DFT results

compound  space group  system  method  remark  result  experiment
orthorhombic LaY4  Cmmm, orthorhombic  -  HSE06  without LO-TO splitting  top optical phonon 168 cm⁻¹  -
monoclinic CoPd2Se4  C2/m, monoclinic  -  PBEsol  -  longitudinal speed of sound in a polycrystal 4.401 km/s; transverse speed of sound in a polycrystal 1.976 km/s; elastic Debye temperature 256.2 K  -
monoclinic zirconium trisulphide  P21/m, monoclinic  -  r2SCAN+rVV10, harmonic  without LO-TO splitting  top optical phonon 538 cm⁻¹  highest zone-centre phonon 530 cm⁻¹ (298 K, Ag mode, Raman)
(001)-oriented tetragonal gallium(III) antimonide surface  P42/mnm, tetragonal  8.7 Å film  vdW-DF-cx  -  surface ionization energy 4.76 eV  GaSb (F-43m): surface ionisation energy 4.91 eV
tetragonal Nb3Cu2  I4/mmm, tetragonal  -  HISS  -  volume 15.6 Å³ per atom  -
SrRuZn3  Pm-3m  -  r2SCAN  -  interband ε2 (0.5 eV) 39; interband ε2 (0.75 eV) 41; interband ε2 (1 eV) 19; interband ε2 (1.25 eV) 6.8; interband ε2 (1.5 eV) 4.0; interband ε2 (2 eV) 3.9  -
monoclinic Tl2Mn2Cl7  C2/m, monoclinic  -  r2SCAN+U+rVV10 shifted to the HSE06 gap  -  refractive index at long wavelengths 2.68; electronic permittivity 7.18; refractive index at 589 nm 2.05; birefringence at long wavelengths 1.381; birefringence at 589 nm 0.402; onset of direct absorption at 1 per μm 0.73 eV  -
monoclinic CrZr2S4  C2/m, monoclinic  -  r2SCAN  -  plasma frequency 2.48 eV; rms Fermi velocity 4.10 ×10⁵ m/s; resistivity times mean free path 35.1 ×10⁻¹⁶ Ω m²; lowest plasma frequency 1.35 eV; highest plasma frequency 3.07 eV; resistivity times mean free path along best axis 25.2 ×10⁻¹⁶ Ω m²  -
tetragonal Y3MgRu2  P4/mmm, tetragonal  -  r2SCAN  -  interband ε2 (3 eV) 11; interband ε2 (5 eV) 7.2  -
indium sulphide  -  Cl substitutional on S (site 3 of 3) in a sheet, 1 in 12  HSE06  -  computed widest gap near the Fermi level 2.441 eV; computed gap between filled and empty levels 0.000 eV  -
normal spinel magnesium gallium oxide  -  at 300 K  r2SCAN  -  frequency below which heat is carried (50%) 64 cm-1; frequency below which heat is carried (90%) 155 cm-1  -
trigonal Ta2C(01-11)/tetragonal Sr2Nb5O9(001) interface  -  -  r2SCAN+rVV10  -  work of separation 2.09 J/m²; shortest distance across 2.12 Å; contact potential 1.58 eV  -
6H-SiC  P63mc  Sb on C's site  the study of a defect in HSE06 (with r2SCAN's lattice and size correction)  -  defect's donor level by HSE06, below the conduction-band bottom 0.15 eV; defect's deepest level by HSE06, from the nearer band edge 0.15 eV  -
cubic zirconium oxide sulfide  -  2p3/2 core orbital of sulfur  HSE06  -  binding energy from the valence band top 159.36 eV  -
orthorhombic Tl3HBr4  Pmn21, orthorhombic  -  r2SCAN+rVV10  -  energy of formation -0.74 eV per atom  -
BaRe2O8  I-4  -  r2SCAN  -  density 5.22 g/cm³; energy above competing phases 22 meV/atom; cohesive energy 5.81 eV/atom  BaRe2O8 (phase not stated): density 5.91 g/cm³
L12 Ni3Sn  -  +3% biaxial strain in the (001) plane  PBEsol  -  volume 12.8 Å³ per atom  unstrained Ni3Sn (Pm-3m): volume 13.03 Å³/atom (diffraction)
Cu2PdO3  Cccm  -  r2SCAN+U  -  density 6.88 g/cm³  -
AgTaO3  R-3c  O vacancy  HSE06  further charges may be stable  transition level above valence band (+2/0) 2.77 eV; transition level below conduction band (+2/0) 0.61 eV  -
cubic perovskite rubidium tantalate  -  -  HSEsol  -  energy of formation -2.73 eV per atom  -
trigonal Sr3Zn2In2Ge4  P-3m1, trigonal  -  r2SCAN  -  field gradient Vzz (Zn) 10.3 ×10²¹ V/m²; field gradient's asymmetry (Zn) 0.00; quadrupole coupling size (Zn) 30.5 MHz; highest NQR line (Zn) 9.15 MHz; field gradient Vzz (In) 6.71 ×10²¹ V/m²; field gradient's asymmetry (In) 0.00  -
orthorhombic Y4InAlO  Cmcm, orthorhombic  -  r2SCAN  -  colour CIELAB (L*) 74; colour CIELAB (a*) 5; colour CIELAB (b*) 2; colour CIELAB (C*) 6  -
trigonal Ti2V4O9  P-3c1, trigonal  -  r2SCAN+U  without scattering by spins  lattice thermal conductivity along a at 300 K by the Boltzmann equation in r2SCAN+U 15.48 W/(m K); lattice thermal conductivity along b at 300 K by the Boltzmann equation in r2SCAN+U 15.48 W/(m K); lattice thermal conductivity along c at 300 K by the Boltzmann equation in r2SCAN+U 14.14 W/(m K); lattice thermal conductivity in its best direction at 300 K by the Boltzmann equation in r2SCAN+U 15.48 W/(m K); mean lattice thermal conductivity with one isotope of each element at 300 K by the Boltzmann equation in r2SCAN+U 15.23 W/(m K)  -
CuAu-type InGaAs2  -  defect pair of a Te substitutional on As and a Sn substitutional on In, an ordered alloy  HSE06  -  net spin moment (charge +2) 0 μB  -
monoclinic Mg2Si2AsP3  C2, monoclinic  -  HSE06 with spin-orbit coupling where it matters, over all directions  -  mean electron mass 0.35 electron masses  -
(001)-oriented tetragonal Er2Mg2Ru surface  I4/mmm, tetragonal  terminated by Mg over Mg  r2SCAN  -  work function 3.40 eV  -
cubic CdBe3Te4  P-43m, cubic  -  r2SCAN  -  lattice thermal conductivity along a at 300 K by the Boltzmann equation in r2SCAN 11.05 W/(m K); lattice thermal conductivity along b at 300 K by the Boltzmann equation in r2SCAN 11.05 W/(m K); lattice thermal conductivity along c at 300 K by the Boltzmann equation in r2SCAN 11.05 W/(m K); free path beyond which half of the heat is carried at 300 K by the Boltzmann equation in r2SCAN 125.7 nm; mean lattice thermal conductivity with one isotope of each element at 300 K by the Boltzmann equation in r2SCAN 11.65 W/(m K); share of the heat-carrying phonons' scattering that is by four-phonon collisions at 300 K by the Boltzmann equation in r2SCAN 8.6 %  -
rhombohedral PbPoSe3  R3m, rhombohedral  -  HSE06  without spin-orbit coupling  computed band gap 0.08 eV  -
trigonal lithium rubidium molybdate  P31c, trigonal  -  HSE06  doubtful  hole mass (harmonic mean over directions) 3.781 m_e  -
tetragonal YNi2IrB  P4/mmm, tetragonal  -  r2SCAN  -  states at the Fermi level 0.32 per eV per atom  -
Fe2HfSe4  P-1  -  r2SCAN+rVV10  -  largest atomic moment 3.17 μB; magnetisation 0.01 T  -
MoS2  P-6m2  holes  HSE06+SOC  -  highest power factor over relaxation time (with a coefficient of at least 100 microvolt per K, 300 K) 4.2 ×10¹⁰ W/(m K² s); highest power factor over relaxation time (with a coefficient of at least 100 microvolt per K, 600 K) 16 ×10¹⁰ W/(m K² s)  -